Benchmark for delafossite CuFeO2 (R-3m)

Lattice thermal conductivity at 300 K
- calculated, r2SCAN+U: 23 W/(m K)
- measured: 8.6 W/(m K) (thermal conductivity, 301 K)
- measured: 6 W/(m K) (thermal conductivity, 304 K)

Heat capacity at 300 K
- calculated, r2SCAN+U, quasi-harmonic to first order, at constant pressure, with the electrons' part, if any: 79.6 J/(K mol CuFeO2)
- measured: 19.13 cal/(mol K) (heat capacity, 298 K)
- measured: 80 J/(mol K) (heat capacity, 298 K)